Calculated properties

orthorhombic YSc3P4 (space group Cmmm) / r2SCAN meta-GGA / volume-normalised absorption cross-section of a small spherical particle in water over 400–700 nm: 13 μm²/μm³ / volume-normalised absorption cross-section of a small spherical particle in water over 700–1350 nm: 4.0 μm²/μm³
tetragonal Mg3Ag2In (space group P4/mmm) / r2SCAN meta-GGA / density ρ: 5.726 g/cm³ / average nearest-neighbour interatomic distance: 2.903 Å / a: 3.311 Å / unit-cell edge length c: 10.68 Å / Ag-site bond length averaged over the 14 nearest neighbours: 3.081 Å
trigonal Ti5Mo4 (space group P-3m1) / DFT (PBEsol) / C33: 260.4 GPa / C44: 41.36 GPa / VRH Poisson's ratio: 0.374 / isotropic aggregate VP: 5.565 km s⁻¹ / vt (polycrystal): 2.499 km s⁻¹ / Debye temperature (elastic): 335.8 K
Na2Cr2PaS6 (space group C2/m) / r2SCAN meta-GGA / ⟨q_Bader⟩(Na): 0.86 e / ⟨q_Bader⟩(Cr): 1.36 e / ⟨q_Bader⟩(Pa): 2.30 e / ⟨q_Bader⟩(S): -1.12 e
monoclinic La2YAu3O6 (space group C2/m) / DFT (PBEsol) / cell volume per atom: 18.0 A^3/atom
monoclinic Na2CeYSe4 (space group P2/m) / r2SCAN+rVV10 / net magnetic moment μ: 0.12 Bohr magnetons per atom
tetragonal Mn7ZnN2 (space group P4/mmm) / r2SCAN meta-GGA / maximum ρλ over the transport axes: 52.4 ×10⁻¹⁶ Ω m² / spin polarization P of the electric current: 41 %
LaRuGe3 (space group I4mm) / r2SCAN meta-GGA (remark: without LO-TO splitting) / maximum zone-center phonon frequency (no LO-TO splitting): 274 cm-1
amorphous Si3N4, As substituting for N (AsN) / HSE06 hybrid DFT (remark: this method missed its lab check in oxides; a learned potential made the glass; only 3 of 6 sites gave a value) / standard deviation over sites of the vertical charge transition level above the VBM, charge 0 to +1: 0.12 eV
orthorhombic Tb(SeO3)Cl (space group Pnma) / r2SCAN meta-GGA / Tb-projected mean phonon frequency: 133 cm-1 / Se-projected mean phonon frequency: 258 cm-1 / Cl-projected mean phonon frequency: 143 cm-1 / O-projected mean phonon frequency: 429 cm-1
hexagonal Y3ZrTiSn3 (space group P-6c2), (0001)-oriented surface / r2SCAN meta-GGA / surface energy γ: 1.21 J m⁻²
orthorhombic AuGa (space group Pnma) / revTPSS / ΔEf: -0.22 eV/atom
monoclinic Cu2SiS3 / Boltzmann equation in r2SCAN+rVV10 / off-diagonal share of the lattice thermal conductivity at 300 K from r2SCAN Boltzmann transport: 2.94 % / ratio of maximum to minimum directional lattice thermal conductivity at 300 K from the Boltzmann transport equation with the r2SCAN functional: 1.18 / 300 K lattice thermal conductivity (LTC) in the lowest-κ direction from r2SCAN Boltzmann transport calculations: 4.62 W/mK / mean relative phonon linewidth at 300 K (BTE, r2SCAN): 3.30 % / direction-averaged lattice contribution to the thermal conductivity at 300 K from Boltzmann transport theory at the r2SCAN level: 4.97 W/mK; vs lab value: thermal conductivity 1.2 W/(m K) (low-temperature allotrope, polycrystal, 298 K)
GeSb2Te4 (space group Pbam) / r2SCAN+rVV10 (remark: without LO-TO splitting) / maximum zone-center phonon frequency (no LO-TO splitting): 185 cm-1; vs lab value: GeSb2Te4 (alloy, R-3m): highest zone-centre phonon 172.5 cm⁻¹ (film, Raman scattering at 633 nm)
tetragonal SrCuGe3 (space group I4mm) / DFT (PBEsol) (remark: without LO-TO splitting) / maximum zone-center phonon frequency (no LO-TO splitting): 223 cm-1
orthorhombic Ca2NiPtGa (space group Imm2) / HSE06 hybrid DFT / frequency of the lowest Γ-point optical mode (negative values denote imaginary frequencies): 103.2 cm-1
tetragonal SrCaSi2P4 (space group I-4) / r2SCAN meta-GGA (remark: signs depend on the cell's orientation) / r63^ion: -3.15 pm/V / r41^ion: -0.28 pm/V / r13^ion: 0.94 pm/V / r51^ion: 0.07 pm/V
rhombohedral Sc2TeSe (space group R3m), P substituting for Te (PTe), 1 in every 7 substituted / HSE06 hybrid DFT / electronic DOS in a window of about ±0.4 eV centered on the Fermi energy: 0.281 states/eV per atom
monoclinic ZnMnPa2O8 (space group C2) / r2SCAN meta-GGA / site-averaged Mn spin moment (incl. induced contributions): 2.99 μ_B
tetragonal Ga3Al2As5 (space group I-4m2), uniaxial strain ε = +1.5% along [100] / PET-MAD-S 1.6 (machine-learned potential) / cell volume per atom: 23.0 A^3/atom
orthorhombic ScZr2N (space group Cmmm) / HSE06 hybrid DFT / cell volume per atom: 18.2 A^3/atom
trigonal YInVCl6 (space group P-31c) / r2SCAN+U+rVV10 / energy offset ΔE to the next same-spin valence band: 0.00 eV
cubic Li2ZnTi3O8 (space group P2_13), -1.6% biaxial strain parallel to (001) / DFT (PBEsol) / static k value: 28.6; vs lab value: unstrained Li2ZnTi3O8 (alloy, P4332): static permittivity 26.8 (Hakki-Coleman microwave resonator)
rhombohedral Ni2PdSn4 (space group R-3m) / r2SCAN meta-GGA / PDOS(EF) of nickel 3d orbitals per eV per atom of Ni: 0.31 / PDOS(EF) of palladium 4d orbitals per eV per atom of Pd: 0.18 / PDOS(EF) of tin 5s orbitals per eV per atom of Sn: 0.045 / PDOS(EF) of tin 5p orbitals per eV per atom of Sn: 0.27